At the r2SCAN level, NaAlSe2 [P-3m1] shows a lattice parameter along the a axis of 3.741 Å, a c of 6.899 Å, a density of 4.128 g/cm^3 and a mean nearest-neighbour (NN) spacing of 2.677 Å.
According to r2SCAN, Ba₁₀CaLa [I4/mmm, #139] has a lattice parameter along the a axis of 6.891 Å, a c of 30.23 Å, a density of 3.591 g/cm^3, a mean nearest-neighbour (NN) spacing of 4.225 Å, a shortest La–neighbor distance in the first coordination shell of 4.106 Å and a longest La–neighbour distance in the first coordination sphere of 4.106 Å.
At the r2SCAN level, ScRuZn₅ [P4/mmm, #123] (ε_biax = -1.2% in the (001) plane) shows a lattice parameter along the a axis of 4.287 Å, a c of 6.273 Å, a density of 6.812 g/cm^3, a mean nearest-neighbour (NN) spacing of 2.599 Å, a shortest Sc–neighbor distance in the first coordination shell of 2.818 Å and a longest Sc–neighbour distance in the first coordination sphere of 3.136 Å.
At the HSE06+D3 level, C₄H₁₂Br₄CuN₂ [C2/c, #15] (at 6 GPa) shows a lattice parameter along the a axis of 9.966 Å, a lattice constant b of 6.395 Å, a c of 15.20 Å, a density of 3.457 g/cm^3, a mean nearest-neighbour (NN) spacing of 1.345 Å and a shortest N–neighbor distance in the first coordination shell of 1.030 Å.
According to r2SCAN, V8Ga4BC3 [R3m] (+1.6% biaxial strain in the (0001) plane) has a lattice parameter along the a axis of 5.915 Å, a c of 19.25 Å, a density of 6.261 g/cm^3, a mean nearest-neighbour (NN) spacing of 2.195 Å, a shortest Ga–neighbor distance in the first coordination shell of 2.689 Å and a longest Ga–neighbour distance in the first coordination sphere of 3.191 Å.
At the revPBE+D3 level, L21-Ni₂TiAl shows a lattice parameter along the a axis of 5.788 Å. When it is measured, a = 5.85 Å (L2_1 (Heusler)).
According to r2SCAN, Ca₃Cu₃Ga₆Sn₂Si [C2, #5] has a lattice parameter along the a axis of 5.949 Å, a lattice constant b of 10.93 Å, a c of 9.479 Å, a density of 5.628 g/cm^3, a mean nearest-neighbour (NN) spacing of 2.638 Å and a β angle of the conventional unit cell of 107.8 deg.
At the r2SCAN level, CuAl₃P₂Se₂ [P4̄m2, #115] (ε_biax = -1% in the (001) plane) shows a lattice parameter along the a axis of 3.853 Å, a c of 11.25 Å, a density of 3.624 g/cm^3, a mean nearest-neighbour (NN) spacing of 2.377 Å, a shortest P–neighbor distance in the first coordination shell of 2.362 Å and a longest P–neighbour distance in the first coordination sphere of 2.369 Å.
According to r2SCAN, cubic CaZrF₆ [Fm3̄m, #225] has a lattice parameter along the a axis of 8.533 Å, a density of 2.622 g/cm^3, a mean nearest-neighbour (NN) spacing of 2.044 Å, a shortest Ca–neighbor distance in the first coordination shell of 2.252 Å and a longest Ca–neighbour distance in the first coordination sphere of 2.252 Å. In experiments on it, a = 8.468 Å (ordered ReO3 type, cubic, 298 K).
According to HSE06, Ba₂ZnAsBi [P2₁/m, #11] has a lattice parameter along the a axis of 8.002 Å, a lattice constant b of 4.706 Å, a c of 10.11 Å, a density of 5.681 g/cm^3, a mean nearest-neighbour (NN) spacing of 2.781 Å and a β angle of the conventional unit cell of 106.7 deg.
At the r2SCAN level, PdNi₃GeSi₃ [R3, #146] shows a lattice parameter along the a axis of 6.455 Å and a c of 8.202 Å.
At the rVV10 level, orthorhombic PtGe shows a lattice parameter along the a axis of 5.918 Å, a lattice constant b of 3.794 Å and a c of 6.253 Å. In experiments on it, a = 5.75, b = 3.72, c = 6.11 Å (powder, X-ray diffraction, on the paper's own axes).
According to PBEsol, hcp Co [P6₃/mmc, #194] has a lattice parameter along the a axis of 2.452 Å, a c of 3.961 Å, a density of 9.489 g/cm^3 and a mean nearest-neighbour (NN) spacing of 2.435 Å. Experiment gives it a = 2.507, c = 4.069 Å (hcp, 298 K) and a density of 8.85 g/cm³ (α, hexagonal, 293 K).
According to HSE06+D3, CO₂ [Pnma, #62] (at 1 GPa) has a lattice parameter along the a axis of 8.862 Å, a lattice constant b of 5.106 Å, a c of 3.664 Å, a density of 1.763 g/cm^3, a mean nearest-neighbour (NN) spacing of 1.162 Å and a shortest C–neighbor distance in the first coordination shell of 1.162 Å. As measured, CO2 (solid, Pa-3) at ambient pressure has a density of 1.53 g/cm³.
At the r2SCAN level, Ag₂GaAl₆ [C2/m, #12] shows a lattice parameter along the a axis of 9.324 Å, a lattice constant b of 8.618 Å and a c of 4.080 Å.
According to r2SCAN, BaSb₂O₆ [P4/mmm, #123] (ε_biax = -1% in the (001) plane) has a lattice parameter along the a axis of 3.908 Å, a c of 8.131 Å, a density of 6.376 g/cm^3, a mean nearest-neighbour (NN) spacing of 2.053 Å, a shortest Sb–neighbor distance in the first coordination shell of 1.890 Å and a longest Sb–neighbour distance in the first coordination sphere of 2.175 Å.
According to r2SCAN+D4, YCo₃B₂ [P6/mmm, #191] has a lattice parameter along the a axis of 5.017 Å and a c of 2.933 Å. Experimentally, it has a = 5.02, c = 3.027 Å (polycrystal, X-ray diffraction).
According to r2SCAN, In₄GaP₂Sb₃ [R3m, #160] has a lattice parameter along the a axis of 4.391 Å, a c of 53.93 Å, a density of 5.290 g/cm^3, a mean nearest-neighbour (NN) spacing of 2.624 Å, a shortest Sb–neighbor distance in the first coordination shell of 2.681 Å and a longest Sb–neighbour distance in the first coordination sphere of 2.834 Å.
According to r2SCAN, Y₂ScGa₂ [P4/mbm, #127] has a lattice parameter along the a axis of 7.497 Å and a c of 4.241 Å.
According to PBEsol, Ga₃Al₂N₄Sb [Cm, #8] has a lattice parameter along the a axis of 11.12 Å, a lattice constant b of 3.227 Å, a c of 8.463 Å, a density of 5.522 g/cm^3, a mean nearest-neighbour (NN) spacing of 2.010 Å and a β angle of the conventional unit cell of 119.2 deg.
At the r2SCAN level, beta-Ga2Se3 [Cc] (+4.5% biaxial strain in the (010) plane) shows a lattice parameter along the a axis of 7.026 Å, a lattice constant b of 11.59 Å, a c of 6.995 Å, a density of 4.633 g/cm^3, a mean nearest-neighbour (NN) spacing of 2.399 Å and a shortest Se–neighbor distance in the first coordination shell of 2.352 Å. In the lab, Ga2Se3 (Cc) shows a = 6.66 Å (diffraction structure determination, on the paper's own axes).
At the r2SCAN level, ordered Si₀.₅Ge₀.₅ [Imm2, #44] (ε_biax = -1.6% in the (001) plane) shows a lattice parameter along the a axis of 3.856 Å, a lattice constant b of 6.669 Å, a c of 6.859 Å, a density of 3.793 g/cm^3, a mean nearest-neighbour (NN) spacing of 2.358 Å and a shortest Ge–neighbor distance in the first coordination shell of 2.365 Å.
At the r2SCAN level, ordered PbS₀.₅Se₀.₅ [P4/mmm, #123] shows a lattice parameter along the a axis of 4.299 Å, a c of 6.081 Å, a density of 7.762 g/cm^3 and a mean nearest-neighbour (NN) spacing of 3.040 Å.
At the r2SCAN level, Hf₂Ni₉As [P4/mmm, #123] shows a lattice parameter along the a axis of 3.657 Å and a c of 10.88 Å.